Q: What does AM05 give for Ba4SbAsBr2 [No. 119]?
A: The volume is 39.5 Å³/atom.

Q: What does optB88-vdW give for Hf3Se4Te2 [No. 12] ((100) plane strained biaxially by -1.5%)?
A: The volume is 27.1 Å³/atom.

Task: estimate the DFT-HSE06 result for LuTlS2 [R-3m].
Answer: volume 25.5 Å³/atom

Task: estimate the DFT-PBEsol result for SrCuAgGeS3Se [No. 1] (pressure: 2 GPa).
Answer: volume 20.4 Å³/atom

Task: estimate the r2SCAN+U result for Fe2CrV3O12 [P-1].
Answer: volume 12.8 Å³/atom

Q: What does r2SCAN+rVV10 give for YbGa2Se4 [No. 66]?
A: The volume is 24.4 Å³/atom.

Task: estimate the PET-MAD-S 1.6 (machine-learned potential) result for wurtzite BeTe ((0001) plane strained biaxially by +1.2%).
Answer: volume 23.2 Å³/atom

Task: estimate the DFT (LDA) result for SnGeSi4 [P3m1] (at 1 GPa).
Answer: volume 21.9 Å³/atom

Task: estimate the r2SCAN+rVV10 result for RaCdSiTe4 [No. 40].
Answer: volume 37.2 Å³/atom

Task: estimate the r2SCAN+U result for RbCoAsF6 [No. 1].
Answer: volume 17.7 Å³/atom

Task: estimate the DFT-PBEsol result for AgCd2GaS4 [Pmn21].
Answer: volume 22.8 Å³/atom
Experimentally, it has a volume of 23.30 Å³/atom (293 K, diffraction).

Q: What does DFT-r2SCAN give for MnGaGe [P4/nmm] (spins ferromagnetic)?
A: The volume is 15.9 Å³/atom.

Q: What does r2SCAN+rVV10 give for CrSi2N4 [P63/mmc]?
A: The volume is 9.7 Å³/atom.

Q: What does rev-vdW-DF2 give for chalcopyrite ZnSiSb2?
A: The volume is 28.6 Å³/atom.

Task: estimate the r2SCAN+rVV10 result for Sn2H2Cl4 [No. 14].
Answer: volume 24.6 Å³/atom

Task: estimate the r2SCAN+rVV10 result for KScP4O12 [No. 15].
Answer: volume 11.9 Å³/atom

Q: What does r2SCAN+rVV10 give for CsCr5Te8 [No. 12]?
A: The volume is 27.5 Å³/atom.

Q: What does DFT-r2SCAN give for Ta3V [Immm]?
A: The volume is 17.1 Å³/atom.

Task: estimate the r2SCAN+rVV10 result for RbTeSe [No. 5].
Answer: volume 38.6 Å³/atom

Q: What does r2SCAN+rVV10 give for NH4SCN [P21/c]?
A: The volume is 11.4 Å³/atom.
Measurements on it find a volume of 11.88 Å³/atom (diffraction).

Task: estimate the DFT-r2SCAN result for Sr2MgIn2N4 [C2/m].
Answer: volume 16.5 Å³/atom

Q: What does DFT-r2SCAN give for Y2Zr4Al3N3 [No. 15]?
A: The volume is 17.3 Å³/atom.

Q: What does DFT-r2SCAN give for Ag5Zn6Ga [No. 71]?
A: The volume is 15.5 Å³/atom.

Q: What does r2SCAN+rVV10 give for C15 LaFe2?
A: The volume is 17.6 Å³/atom.

Q: What does DFT-HSE06 give for Mg4Sb2S [I4/mmm]?
A: The volume is 23.8 Å³/atom.

Q: What does r2SCAN+rVV10 give for ε-MoO3 ((001) plane strained biaxially by +4.5%)?
A: The volume is 12.7 Å³/atom.
Measurements on unstrained MoO3 (Pnma) find a volume of 12.69 Å³/atom (diffraction).

Task: estimate the DFT-r2SCAN result for HfIr2Zn [No. 225].
Answer: volume 15.4 Å³/atom

Q: What does MACE-MPA-0 (machine-learned potential) give for PtZn8 [No. 139] ((001) plane strained biaxially by -1%)?
A: The volume is 14.4 Å³/atom.

Task: estimate the DFT-r2SCAN result for KTaSi2O7 [No. 100].
Answer: volume 14.0 Å³/atom

Q: What does rev-vdW-DF2 give for Ge2Ga2Se5 [No. 164]?
A: The volume is 22.2 Å³/atom.

Task: estimate the PBEsol+U result for TbSF [No. 129].
Answer: volume 16.1 Å³/atom
Measurements on TbSF (P4/nmm) find a volume of 16.55 Å³/atom (diffraction).

Task: estimate the r2SCAN+U result for Cs2NaPu3O12 [R-3m].
Answer: volume 18.2 Å³/atom